hexagonal Mg (0001) contact to hexagonal Si$_3$N$_4$ (10-10) / r²SCAN+rVV10 with HSE06 band edges (remark: this method failed a lab check: a barrier's change between two metals on one substrate) / E$_c$ − E$_F$ at the interface: 3.16 eV / E$_F$ − E$_v$ at the interface: 2.64 eV
Bi on top of AlSb (001) / r²SCAN with HSE06 band edges (remark: this method failed a lab check: a barrier's change between two contacts on one III–V crystal; this method failed a lab check: a barrier's change between two nitrides or other such compounds on Si or Ge) / E$_c$ − E$_F$ at the interface: 0.939 eV / E$_F$ − E$_v$ at the interface: 0.632 eV
Ni$_4$NbTi$_4$P$_4$ (I4/m, #87) / r²SCAN / ρλ along the worst axis: 17.3 ×10⁻¹⁶ Ω m²
ordered CaMg$_{0.8}$Zn$_{0.2}$ (P4/mmm, #123) / r²SCAN / first-neighbor distance r(Ca–Zn): 3.23 angstrom / first-neighbor distance r(Ca–Mg): 3.42 angstrom
single-layer BiOCl/NbC (100) interface / r²SCAN+rVV10 / unrelaxed work of separation W$_{sep}$: 0.440 J/m² / vertical separation d$_z$ at the interface: 3.037 angstrom / work function Φ of the contact: 3.720 eV / vacuum level shift on adding the 2D layer: 0.511 eV
PdBaTe (I4$_1$md, #109), As on the Te site (As$_\text{Te}$), in the growth environment that most promotes this defect / r²SCAN+rVV10 with HSE06 band edges (remark: further charges may be stable) / formation energy ΔE$_f$ with the Fermi level at the center of the bandgap: 0.57 eV
Mo$_2$WTa (Cmmm, #65) / r²SCAN / formation energy: -0.07 eV/atom
ZnIrRh$_4$ (Pmmm, #47) / r²SCAN / average atomic basin volume of rhodium from Bader analysis: 14.2 Å3 / average atomic basin volume of iridium from Bader analysis: 15.1 Å3 / average atomic basin volume of zinc from Bader analysis: 10.7 Å3
RhLi$_3$H$_4$ (Cmcm, #63) / r²SCAN / first-neighbor distance r(Rh–H): 1.66 angstrom / first-neighbor distance r(Li–H): 1.91 angstrom
4H-SiC, O on the C site (O$_\text{C}$), Wyckoff 2b, x = 1/3, y = 2/3, z = 0.44, at the chemical potential limit most favourable to the defect / r²SCAN with HSE06 band edges (remark: further charges may be stable) / formation energy ΔE$_f$ with the Fermi level at the center of the bandgap: 2.56 eV
ThB2O5 (C2/c) / r²SCAN / bulk modulus K: 76 GPa
La6InSe5 (C2/m) / r²SCAN+rVV10 / E$_F$-referenced center of mass of the occupied In 5p partial DOS: -0.89 eV / Se 4p orbital occupancy per atom: 4.5 / E$_F$-referenced center of mass of the occupied Se 4p partial DOS: -4.26 eV
Ag2CdIBr3 (P1) / r²SCAN+rVV10 / average atomic basin volume of silver from Bader analysis: 24.7 Å3 / average atomic basin volume of cadmium from Bader analysis: 21.5 Å3 / average atomic basin volume of iodine from Bader analysis: 43.3 Å3 / average atomic basin volume of bromine from Bader analysis: 35.8 Å3
NaAu(CN$_3$S$_2$)$_2$·3H$_2$O (P-1, #2) / r²SCAN+rVV10 / sodium electric field gradient (EFG) asymmetry parameter: 1 / Na quadrupolar coupling magnitude: 0.978 MHz / max. NQR freq. (Na): 0.564 MHz
ZnSe (Fm-3m) / HSE06 / calculated band-gap energy: 0.00 eV; vs observed: ZnSe (F-43m): band gap = 2.58 eV (298 K)
V7Mo3Cr2 (I4/mmm) / r²SCAN / shear modulus G: 57.8 GPa / Young modulus: 155 GPa / ν: 0.34 / crystallographic density D$_x$: 7.60 g/cm³ / K: 161 GPa / universal anisotropic index: 1.3
BiTe$_2$Br$_4$ (P-1, #2) / HSE06+D3 / a-axis lattice constant: 7.433 angstrom / b-axis length: 7.747 angstrom / c-axis lattice parameter: 9.486 angstrom / crystallographic density D$_x$: 4.914 g/cm³ / mean nearest-neighbor separation: 2.771 angstrom; vs observed: a = 7.26, b = 7.737, c = 9.018 Å (crystal structure analysis, on the paper's own axes)
CuNCO (Cm) / PBEsol (remark: doubtful) / hole effective mass (harmonic mean over directions): 2.613 mₑ
Al$_4$ZnIr$_3$Ca$_2$ (P-4m2, #115) / r²SCAN / spectral extent of optical hyperbolicity: 0.00 eV / mean imaginary part of the interband dielectric function from 800 to 2500 nm: 49
Cu2CdSnSeTe3 (Cm) / PBEsol / average volume per atom: 28.1 Å³/atom
Ni$_6$Ca$_3$Ge$_2$ (Im-3m, #229) / r²SCAN / first-neighbor distance r(Ni–Ge): 2.42 angstrom / first-neighbor distance r(Ca–Ni): 2.83 angstrom
Ti3Nb3Au (P-1) / r²SCAN / ρλ along the worst axis: 22.5 ×10⁻¹⁶ Ω m² / spin polarization of the current: 0.0 %
Rb2NaUBr6 (rubidium sodium uranium bromide) (P2_1/c) / r²SCAN+U / electron effective mass at 11° from the normal to the ab plane: 38 mₑ
ZnMnTiP$_3$O$_{12}$ (Cc, #9) / r²SCAN+U / Zn-projected mean phonon frequency: 129 cm^-1 / Mn-projected mean phonon frequency: 292 cm^-1 / Ti-projected mean phonon frequency: 336 cm^-1 / P-projected mean phonon frequency: 641 cm^-1 / O-projected mean phonon frequency: 506 cm^-1